{"compound": "Cu2Ga2Se3S", "space_group": "C2", "method": "HSE06", "computed least direct gap [eV]": 1.55, "density [g/cm³]": 5.22, "energy above competing phases [meV/atom]": 5, "experimental value": "CuGaS0.5Se1.5 (alloy, I-42d): band gap 1.87 eV (experimental value quoted from Samanta)"}
{"compound": "beryllium polonide", "space_group": "F-43m", "method": "HSE06+D3", "computed least direct gap [eV]": 2.87, "computed band gap with spin-orbit coupling [eV]": 1.22, "density [g/cm³]": 7.67, "energy above competing phases [meV/atom]": -86, "experimental value": "density 7.3 g/cm³ (sphalerite)"}
{"compound": "RbNa6SbO6", "space_group": "R-3m", "method": "HSE06", "computed least direct gap [eV]": 3.49, "computed band gap with spin-orbit coupling [eV]": 3.49, "computed least direct gap with spin-orbit coupling [eV]": 3.49}
{"compound": "LiRu2(P2O7)2", "space_group": "P-1", "method": "HSE06", "computed least direct gap [eV]": 0.31}
{"compound": "C16H18BrNO2", "space_group": "P21", "method": "HSE06", "computed least direct gap [eV]": 5.13, "computed band gap with spin-orbit coupling [eV]": 5.13}
{"compound": "CsNa2BN2", "space_group": "I4/mmm", "method": "HSE06", "computed least direct gap [eV]": 3.74, "computed band gap with spin-orbit coupling [eV]": 3.57}
{"compound": "Lu2MnVO6", "space_group": "P21/c", "method": "r2SCAN+U", "computed least direct gap [eV]": 0.45}
{"compound": "Ba2ZrTaS6", "space_group": "R-3m", "method": "r2SCAN", "computed least direct gap [eV]": 0.39, "computed band gap with spin-orbit coupling [eV]": 0.06}
{"compound": "Cu2Mn3Te4", "space_group": "Pna21", "method": "r2SCAN", "computed least direct gap [eV]": 1.04}
{"compound": "RbBiClF3", "space_group": "C2/m", "method": "HSE06", "computed least direct gap [eV]": 5.58, "computed band gap with spin-orbit coupling [eV]": 4.71, "computed least direct gap with spin-orbit coupling [eV]": 4.78}
{"compound": "K5PtO2Te", "space_group": "P4/mmm", "method": "HSE06", "computed least direct gap [eV]": 1.72}
{"compound": "yellow-phase rubidium triiodoplumbate", "method": "HSE06", "computed least direct gap [eV]": 3.20, "computed band gap with spin-orbit coupling [eV]": 2.44, "computed least direct gap with spin-orbit coupling [eV]": 2.49}